Computed values

NiAuSn2 (Pmmn) by r²SCAN -> σ_abs/V for a small spherical nanoparticle in water at λ = 400–700 nm 16 μm²/μm³, σ_abs/V for a small spherical nanoparticle in water at λ = 700–1350 nm 3.5 μm²/μm³
B1 Ir1 La1 Rh2 (P4/mmm, no. 123) by r²SCAN -> Vzz(La) 3.84 ×10²¹ V/m², EFG asymmetry (La) 0.00, La quadrupolar coupling constant CQ (absolute value) 19.1 MHz, highest nuclear quadrupole resonance frequency of lanthanum 4.10 MHz, Vzz(Rh) -4.73 ×10²¹ V/m²
tau-Co₂₀Al₃B₆ by r²SCAN, for its lowest face -> surface formation energy per unit area 2.28 J m-2, Φ 4.98 eV
Ru3 V1 (P6₃/mmc, no. 194) by r²SCAN -> Im ε_inter at ħω = 0.5 eV 99, Im ε_inter at ħω = 0.75 eV 69, Im ε_inter at ħω = 1 eV 55, Im ε_inter at ħω = 1.25 eV 48, Im ε_inter at ħω = 1.5 eV 49, Im ε_inter at ħω = 2 eV 49
Cu2 Mg1 Y1 (Amm2, no. 38) by r²SCAN -> volume 19.3 Å^3/atom
Ba1 Pb2 Pt2 (P2₁/m, no. 11) by r²SCAN -> volume 26.1 Å^3/atom
CuAl2-type Ta₂Ni (I4/mcm, no. 140), -1% biaxial strain parallel to (100) by HSE06 -> DOS near EF (about ±0.2 eV) 0.689 states/eV per atom, strain-induced change in total energy 3.410 meV/atom, average in-plane stress (σxx + σyy)/2 (tensile > 0) -3.692 GPa
Ca5Ga4 (C2/m) by r²SCAN -> elastic modulus c44 31.0 GPa, elastic modulus c55 22.7 GPa, elastic modulus c66 31.2 GPa, elastic modulus c15 -8.0 GPa, elastic modulus c25 5.4 GPa, elastic modulus c35 -13.9 GPa
β-indium sulfide, Fe_In, Wyckoff position 16h (0, 0.02, 0.67) by r²SCAN with HSE06 band edges -> ZPL of the conduction-band-to-defect transition (initial charge state +1) 1.37 eV, Franck–Condon shift for electron capture at charge +1 0.50 eV, mean energy of the phonons coupled to electron capture by a center of charge +1 30 meV, lower limit of the Huang-Rhys parameter for electron capture at q = +1 16.8, classical barrier height Eb for radiationless electron capture at defect charge +1 0.38 eV, Eem (radiative e⁻ capture, initial charge +1) 0.87 eV
P1 Re2 (Pnma, no. 62) by r²SCAN+D3 -> K0 326 GPa; vs experimental value: bulk modulus = 304 GPa (powder)
Cu3CrSe4 (P-43m) by r²SCAN -> ρ 5.29 g/cm3, formation energy with respect to competing phases 45 meV/atom, E_coh per atom 3.54 eV per atom, DOS at the Fermi level 0.29 per eV per atom
Al2 Cu1 La1 Rh1 (P4/nmm, no. 129) by r²SCAN -> free-carrier plasma frequency 3.88 eV, root-mean-square Fermi velocity 4.59 ×10⁵ m/s, resistivity–mean free path product (ρλ) 16.6 ×10⁻¹⁶ Ω m², lowest Drude plasma frequency 3.38 eV, maximum plasma energy ħω_p 4.10 eV, electrical resistivity times electron mean free path (ρ·λ) for transport along the best axis 14.7 ×10⁻¹⁶ Ω m²
Ru7B3 (P63mc) by r²SCAN -> mean Ru Bader volume 13.4 Å³, mean B Bader volume 6.6 Å³
Ni2 O7 Sr1 Ti2 (Fmm2, no. 42) by r²SCAN+U -> electron mass parallel to the a-axis 2.0 m₀, electron effective mass along the c axis 2.1 m₀, b-axis electron effective mass 23 m₀
P4/mmm CoPt(001) on Pa-3 RuSe2(100) by r²SCAN+rVV10 (remark: this method failed a lab check: work of separation) -> work of separation W_sep 2.46 J m-2
Mg2 Rh3 W1 (P4/mmm, no. 123) by r²SCAN -> CIELAB lightness L* 81, a* coordinate in CIELAB color space 2, CIELAB b* 5, CIELAB chroma C* 6
Ca1 La1 Pd2 (P4/mmm, no. 123) by r²SCAN -> Fermi-level DOS projected onto Ca 3d orbitals (per eV per Ca atom) 0.31, Fermi-level DOS projected onto La 5d orbitals (per eV per La atom) 0.62, Fermi-level DOS projected onto La 4f orbitals (per eV per La atom) 0.067, Fermi-level DOS projected onto Pd 4d orbitals (per eV per Pd atom) 0.11
Ce1 Cs2 O12 W3 (R3̄m, no. 166) by r²SCAN -> energy separation ΔE to the next valence band 0.14 eV
TlLaZnSe3 (Cmcm) by r²SCAN+rVV10 -> Vzz(Zn) -3.96 ×10²¹ V/m², EFG asymmetry (Zn) 0.13, Zn quadrupolar coupling constant CQ (absolute value) 11.7 MHz, highest nuclear quadrupole resonance frequency of zinc 3.49 MHz
TiV4Si3 (I4/mcm) by r²SCAN -> ρλ along the worst axis 26.3 ×10⁻¹⁶ Ω m²
Bi1 O8 P2 Y1 (I4̄m2, no. 119) by r²SCAN -> slope of Eg(T) at T = 300 K -1.04 meV/K, zero-point renormalization of the band gap -590 meV, band-gap renormalisation ΔEg at T = 300 K -768 meV, temperature-induced bandgap shift from 0 K to 300 K -178 meV, ⟨ε∞⟩ 3.50
O72 Ra1 Sr11 V24 (Pm, no. 6) by r²SCAN -> magnetization M 0.00 μB/atom
YAM (Y₄Al₂O₉) (P2₁/c, no. 14), Al_Y, Wyckoff 4e, x = 0.02, y = 0.1, z = 0.31 by r²SCAN with HSE06 band edges (remark: further charges may be stable) -> trap level Et − Ev (0/2−) 5.71 eV, trap depth Ec − Et (0/2−) 0.32 eV
Cs3 Pa1 Pb2 S6 (C2/m, no. 12) by r²SCAN+rVV10 -> number of 5f electrons per protactinium atom in filled states 1.6, barycentre of the filled part of the Pa 5f band referenced to the valence band edge Ev -1.12 eV, number of 3p electrons per sulfur atom in filled states 4.7, barycentre of the filled part of the S 3p band referenced to the valence band edge Ev -1.66 eV